First-principles data

When AgPd3Sr6 (P2_1/m) is calculated with r2SCAN meta-GGA, the average volume per atom is 34.6 Å^3/atom.
We ran PET-OMAD-S (machine-learned potential) on Ga4InN2As3 (R3m) (P = 1.5 GPa) and found that its average volume per atom is 18.4 Å^3/atom.
We ran r2SCAN meta-GGA on PbPtP2O8 (C2/m) and found that its average volume per atom is 12.9 Å^3/atom.
When sodium metaborate (NaBO2) (R-3c) is calculated with rev-vdW-DF2, the average volume per atom is 10.9 Å^3/atom. When NaBO2 (R-3c) is measured, the volume is 11.08 Å³/atom (diffraction).